Measured properties

## Cs2NaTmCl6 (cubic elpasolite, Fm-3m, Z = 4, powder, 10 K, elastic neutron diffraction)
Experimental results
conventional cell volume: 1194 Å³

## FePSe3 (R-3, hexagonal axes, 30 atoms per cell, 295 K, powder X-ray diffraction)
Experimental results
conventional cell volume: 671.3 Å³

## Li8Nd7Ge10 (Cmmm, Z = 2, 200 K, diffraction)
Experimental results
conventional cell volume: 1020 Å³

## K2Hg3(GeS4)2 (Aea2, 60 atoms per cell, single crystal, single-crystal X-ray diffraction)
Experimental results
conventional cell volume: 1510 Å³